Calculated properties

At the r2SCAN+rVV10 level, C2H7ClN4S (space group P21/c) shows a nearest-neighbour bond length d(H–N) of 1.02 angstrom, a nearest-neighbour bond length d(C–N) of 1.32 angstrom, a nearest-neighbour bond length d(C–S) of 1.67 angstrom and a nearest-neighbour bond length d(H–Cl) of 2.23 angstrom. According to r2SCAN+rVV10, Cs2Au2PaTe4 (cesium gold protactinium telluride) (space group C2/m, monoclinic) has an electron density-of-states effective mass of 10 m_0, an effective conduction band density of states (300 K) of 8.2e+20 cm^-3, a spacing of the two lowest conduction bands in the spin channel of the CBM of 0.06 eV, a hole DOS effective mass of 15 m_0, an effective valence band density of states (300 K) of 1.5e+21 cm^-3 and a separation of the two highest valence bands in the VBM spin channel of 0.52 eV. At the HSE06 level, BaGa12O19 (space group P63mc) shows a computed smallest direct band-gap energy E_g,dir of 4.11 eV. At the r²SCAN level, monoclinic KClO3 (space group P21/m) shows an average volume per atom of 17.0 Å^3/atom. Experiment gives it a volume of 17.05 Å³/atom (diffraction).